[r2SCAN+rVV10] ordered Cs0.5Rb0.5NbCl3 [Fm-3m, no. 225]: maximum local magnetic moment = 1.76 μB, saturation magnetization = 0.00 T, ferromagnetic stabilization energy relative to the lowest competing magnetic order = -230 meV per magnetic atom
[GFN1-xTB (tight binding)] wurtzite Si0.5Ge0.5 [P63mc, no. 186], under biaxial strain of +4.5% in the (0001) plane (remark: doubtful: the gap is so narrow that the bands may be crossed or inverted): calculated Eg (direct) = 0.077 eV
[r2SCAN] MoBr6Cl2 [P21/m, no. 11]: mass density = 3.65 g/cm^3, decomposition energy ΔEd (compound minus competing phases) = 46 meV atom⁻¹, cohesive energy per atom = 2.27 eV per atom
[r2SCAN] MoAgZn8 [P-3m1, no. 164]: mass density = 8.31 g/cm^3, decomposition energy ΔEd (compound minus competing phases) = 59 meV atom⁻¹, cohesive energy per atom = 2.02 eV per atom, Fermi-level density of states = 0.32 per eV per atom
[PBE+rVV10L] NiAs-type palladium monoantimonide, under biaxial strain of +3% in the (0001) plane: calculated E_gap = 0.00 eV; vs observed: unstrained PdSb (B8_1, P63/mmc): band gap 0 eV (a metal, no gap)
[r2SCAN+rVV10] LuWN3 [Pna21, no. 33]: lowest zone-center optical phonon frequency = 67 cm⁻¹, frequency of the highest optical mode at the Γ point (LO–TO splitting included) = 967 cm⁻¹
[PBE] HfV2 [R-3m, no. 166]: cell volume per atom = 16.3 Å³ per atom; vs observed: HfV2 (Fd-3m): volume 16.80 Å³/atom (diffraction)
[r2SCAN] LaYb3Pd4 [Im-3m, no. 229] (remark: the magnetic order is undecided): magnetic moment per atom = 0.09 μB per atom
[PBEsol with the coupling to phonons] Li2Ir [P6/mmm, no. 191]: Sommerfeld coefficient = 1.90 mJ/(mol K²)
[r2SCAN+rVV10 fit to orders] low-temperature chromic iodide: magnon bandwidth from energy mapping = 34 meV, Weiss temperature θ from a fit to spin-configuration energies = 120 K, magnon stiffness by total-energy mapping analysis = 80 meV Å²; vs observed: CrI3 (phase not stated): Curie-Weiss temperature 70 K (powder)
[GW (G0W0@PBE)] CaMg2N2 (calcium magnesium nitride) [P-3m1, no. 164], under biaxial strain of -2.4% in the (0001) plane: calculated E_gap = 3.29 eV; vs observed: unstrained CaMg2N2 (P-3m1): band gap 3.25 eV (powder, optical reflectance)
[r2SCAN+rVV10] YCuSe2 [P3m1]: mass density = 5.66 g/cm^3, decomposition energy ΔEd (compound minus competing phases) = 14 meV atom⁻¹, cohesive energy per atom = 4.89 eV per atom; vs observed: YCuSe2 (trigonal, P-3): density 5.57 g/cm³ (X-ray)
[PBEsol] K2S [Fm-3m], at 6 GPa: frequency of the lowest Γ-point optical mode (negative values denote imaginary frequencies) = 162.6 cm⁻¹, κl,avg (300 K) = 7.515 W/m·K, mean κ_lat of the monoisotopic crystal at room temperature = 7.578 W/m·K
[SCAN] famatinite-type In0.25Ga0.75P (remark: doubtful: it includes the strain energy of another functional's geometry): E_form = -0.42 eV per atom
[HSE06] SrZnSbH [Pmn21, no. 31]: E_form = -0.68 eV per atom
[HSE06] LiAcTeF2 [P-3m1, no. 164]: E_form = -3.02 eV per atom
[PBEsol+DMFT at 600 K] Na2CrCl4 [P21/c, no. 14], double counting: following, kelvin: 600: DMFT magnetic-ion character of the band-edge states (lesser of the two edge values, 0 if there is no gap or a broad band defines it) = 76 %, mean persistent Cr moment (DMFT) = 4.0 μB
[r2SCAN+U] Pb2MnWO6 (lead manganese tungstate) [Pnma, no. 62]: cell volume per atom = 13.8 Å³ per atom
[r2SCAN+rVV10] LiAcSb2Se [P21/m, no. 11]: magnetic moment per atom = 0.00 μB per atom
[r2SCAN+U] KFeMoF6 [Cm, no. 8]: E_form = -2.78 eV per atom
[PBE] RbFeCl3 [Amm2, no. 38]: maximum local magnetic moment = 3.42 μB, saturation magnetization = 0.00 T, ferromagnetic stabilization energy relative to the lowest competing magnetic order = -11 meV per magnetic atom; vs observed: RbFeCl3 (P63/mmc): ordered moment 2 μB (for Fe, 1.6 K, neutron powder diffraction)
[r2SCAN+U] Nd2FeAlO6 [P21/c, no. 14]: mass density = 6.85 g/cm^3, decomposition energy ΔEd (compound minus competing phases) = 20 meV atom⁻¹
[a calculation of effective masses (r2SCAN on HSE06's structure, without spin-orbit coupling)] Ga5SbP4 [Imm2]: average hole effective mass = 0.28 m0, electron density-of-states effective mass = 0.81 m0, smallest principal value of the conduction-band effective mass tensor = 0.20 m0, electron effective mass in the heaviest direction = 0.49 m0, splitting between the lowest and next conduction bands at the conduction band minimum = 0.56 eV, DOS effective mass md* for holes = 0.85 m0
[r2SCAN] Cs2ZnPdF6 [Fm-3m]: mass density = 5.77 g/cm^3, cohesive energy per atom = 3.66 eV per atom